{"compound": "cubic ThHgF6", "space_group": "Fm-3m, no. 225", "method": "hybrid DFT (HSE06)", "computed lowest direct bandgap [eV]": 6.21, "computed band gap with SOC [eV]": 5.39, "computed min. direct gap (incl. SOC) [eV]": 6.03}
{"compound": "monoclinic K2H2Po", "space_group": "C2/c, no. 15", "method": "hybrid DFT (HSE06)", "computed lowest direct bandgap [eV]": 3.67, "computed band gap with SOC [eV]": 3.03, "computed min. direct gap (incl. SOC) [eV]": 3.06}
{"compound": "K2CoCl4", "space_group": "P21/m", "method": "hybrid DFT (HSE06)", "computed lowest direct bandgap [eV]": 4.74}
{"compound": "trigonal CoBiTeO6", "space_group": "P-31c, no. 163", "method": "hybrid DFT (HSE06)", "computed lowest direct bandgap [eV]": 3.38}
{"compound": "MgBe2P2", "space_group": "P-3m1", "method": "hybrid DFT (HSE06)", "computed lowest direct bandgap [eV]": 3.52, "ρ [g cm⁻³]": 2.44, "ΔE vs. competing phases [meV per atom]": -86}
{"compound": "monoclinic Tl2Hg6Te", "space_group": "C2/c, no. 15", "method": "hybrid DFT (HSE06)", "computed lowest direct bandgap [eV]": 0.21, "computed band gap with SOC [eV]": 0.00}
{"compound": "monoclinic PtSr2TeO6", "space_group": "C2/m, no. 12", "method": "hybrid DFT (HSE06)", "computed lowest direct bandgap [eV]": 3.32, "computed band gap with SOC [eV]": 3.15, "computed min. direct gap (incl. SOC) [eV]": 3.30}
{"compound": "chalcopyrite copper gallium ditelluride", "method": "HSE06, corrected for spin-orbit coupling", "computed lowest direct bandgap [eV]": 1.09, "experimental value": "band gap 1.24 eV (chalcopyrite, direct)"}
{"compound": "tetragonal ordered SrSe0.25S0.75", "space_group": "P4/mmm, no. 123", "method": "r2SCAN+rVV10", "computed lowest direct bandgap [eV]": 2.72}
{"compound": "(HNO3)(XeF2)", "space_group": "Pnma", "method": "hybrid DFT (HSE06)", "computed lowest direct bandgap [eV]": 4.72, "computed band gap with SOC [eV]": 4.58, "computed min. direct gap (incl. SOC) [eV]": 4.58}
{"compound": "russellite BWO", "method": "HSEsol", "computed lowest direct bandgap [eV]": 3.25}
{"compound": "monoclinic In2Ag2TeSe3", "space_group": "C2, no. 5", "method": "hybrid DFT (HSE06)", "computed lowest direct bandgap [eV]": 0.92}
{"compound": "orthorhombic Bi5Y3O8I4Br4", "space_group": "Cmm2, no. 35", "method": "hybrid DFT (HSE06)", "computed lowest direct bandgap [eV]": 3.11}
{"compound": "PbPu(AsO4)2", "space_group": "C2/m", "method": "hybrid DFT (HSE06)", "computed lowest direct bandgap [eV]": 3.25}
{"compound": "monoclinic CdMgNa2F6", "space_group": "P2_1/c, no. 14", "method": "DFT (r2SCAN)", "computed lowest direct bandgap [eV]": 5.67}
{"compound": "tetragonal OsZnSr2O6", "space_group": "I4/m, no. 87", "method": "hybrid DFT (HSE06)", "computed lowest direct bandgap [eV]": 0.48}
{"compound": "CsYbCl3", "space_group": "Pm-3m", "method": "hybrid DFT (HSE06)", "computed lowest direct bandgap [eV]": 3.10, "computed band gap with SOC [eV]": 2.46, "computed min. direct gap (incl. SOC) [eV]": 2.46}
{"compound": "tetragonal Sn2Fr3Br7", "space_group": "I4/mmm, no. 139", "method": "hybrid DFT (HSE06)", "computed lowest direct bandgap [eV]": 1.32, "computed band gap with SOC [eV]": 1.09, "computed min. direct gap (incl. SOC) [eV]": 1.09}
{"compound": "monoclinic SmKP2S7", "space_group": "P2_1/c, no. 14", "method": "DFT (r2SCAN)", "remark": "4f levels left out", "computed lowest direct bandgap [eV]": 3.07}
{"compound": "orthorhombic PdSrCsF6", "space_group": "Imma, no. 74", "method": "hybrid DFT (HSE06)", "computed lowest direct bandgap [eV]": 3.25}
{"compound": "orthorhombic CoZnSi2O6", "space_group": "Pbca, no. 61", "method": "r2SCAN+U", "computed lowest direct bandgap [eV]": 3.78}
{"compound": "NbBO4", "space_group": "I41/amd", "method": "hybrid DFT (HSE06)", "computed lowest direct bandgap [eV]": 4.27, "computed band gap with SOC [eV]": 4.24}
{"compound": "paraelectric hexagonal YMO", "method": "DFT (r2SCAN)", "computed lowest direct bandgap [eV]": 1.04, "experimental value": "YMnO3 (P63cm): optical gap 1.35 eV (powder, absorption edge)"}
{"compound": "rhombohedral MoV3O6", "space_group": "R3, no. 146", "method": "hybrid DFT (HSE06)", "computed lowest direct bandgap [eV]": 1.96}
{"compound": "orthorhombic CuCeBaSe2S", "space_group": "Cmcm, no. 63", "method": "r2SCAN+rVV10", "computed lowest direct bandgap [eV]": 0.28}
{"compound": "Ag2TeS3", "space_group": "C2/c", "method": "hybrid DFT (HSE06)", "computed lowest direct bandgap [eV]": 0.51, "computed band gap with SOC [eV]": 0.49, "computed min. direct gap (incl. SOC) [eV]": 0.49}
{"compound": "monoclinic HfY2Rb2Se6", "space_group": "C2/m, no. 12", "method": "r2SCAN+rVV10", "computed lowest direct bandgap [eV]": 2.40, "computed band gap with SOC [eV]": 1.78}
{"compound": "orthorhombic Ag2CeSrF8", "space_group": "Pmmm, no. 47", "method": "hybrid DFT (HSE06)", "computed lowest direct bandgap [eV]": 1.67, "computed band gap with SOC [eV]": 1.51, "computed min. direct gap (incl. SOC) [eV]": 1.51}
{"compound": "BaLaZnFeO5", "space_group": "P4mm", "method": "hybrid DFT (HSE06)", "computed lowest direct bandgap [eV]": 2.17, "ρ [g cm⁻³]": 6.44, "ΔE vs. competing phases [meV per atom]": 33}
{"compound": "monoclinic PbCaTl2Br6", "space_group": "P2_1/c, no. 14", "method": "r2SCAN+rVV10", "computed lowest direct bandgap [eV]": 3.77, "computed band gap with SOC [eV]": 3.10}
{"compound": "monoclinic YCeK2O4", "space_group": "P2/m, no. 10", "method": "r2SCAN+U", "computed lowest direct bandgap [eV]": 1.25}
{"compound": "alpha-cobalt sulphate", "method": "DFT (r2SCAN)", "computed lowest direct bandgap [eV]": 1.76}